Simulation summary

orthorhombic Zn₃Li (Cmcm) | PET-OMat, Reuss's bound at 300 K (on a structure that the potential relaxed and DFT didn't) | Reuss-averaged bulk modulus BR at 300 K (ML potential): 48 GPa
rhombohedral LiNO₃ (R3̄c) | PET-OMAD, Reuss's bound at 300 K (on a structure that the potential relaxed and DFT didn't) | Reuss-averaged bulk modulus BR at 300 K (ML potential): 34 GPa [measured: bulk modulus 40 GPa]
tetragonal Zn₂Rh₅SiB₂ (P4/mbm) | a learned potential, Reuss's bound at 300 K, on a structure that the potential relaxed and DFT didn't | Reuss-averaged bulk modulus BR at 300 K (ML potential): 227.5 GPa
orthorhombic MnMgB₄ (Pbam) | a learned potential, Reuss's bound at 300 K, on a structure that the potential relaxed and DFT didn't | Reuss-averaged bulk modulus BR at 300 K (ML potential): 167.7 GPa
cubic PbPd₆MgB (F4̄3m) | a learned potential, Reuss's bound at 300 K, on a structure that the potential relaxed and DFT didn't | Reuss-averaged bulk modulus BR at 300 K (ML potential): 151.6 GPa
Ho2CrO6 (C2/c) | a learned potential, Reuss's bound at 300 K, on a structure that the potential relaxed and DFT didn't | Reuss-averaged bulk modulus BR at 300 K (ML potential): 126.8 GPa
orthorhombic Ni₃Si₇P₁₀ (Pmm2) | a learned potential, Reuss's bound at 300 K, on a structure that the potential relaxed and DFT didn't | Reuss-averaged bulk modulus BR at 300 K (ML potential): 113.1 GPa
AgCu3S2 (P21) | a learned potential, Reuss's bound at 300 K, on a structure that the potential relaxed and DFT didn't | Reuss-averaged bulk modulus BR at 300 K (ML potential): 82.7 GPa
tetragonal VBO₄ (I4₁/amd) | a learned potential, Reuss's bound at 300 K, on a structure that the potential relaxed and DFT didn't | Reuss-averaged bulk modulus BR at 300 K (ML potential): 263.8 GPa
orthorhombic SnCu₃ (Pmmn) | a learned potential, Reuss's bound at 300 K, on a structure that the potential relaxed and DFT didn't | Reuss-averaged bulk modulus BR at 300 K (ML potential): 115.4 GPa [measured: bulk modulus 113.8 GPa (ultrasonic pulse-echo)]
orthorhombic Ga₃Pd₅ (Pbam) | a learned potential, Reuss's bound at 300 K, on a structure that the potential relaxed and DFT didn't | Reuss-averaged bulk modulus BR at 300 K (ML potential): 160.2 GPa
CoMnO3 (R-3) | a learned potential, Reuss's bound at 300 K, on a structure that the potential relaxed and DFT didn't | Reuss-averaged bulk modulus BR at 300 K (ML potential): 189.8 GPa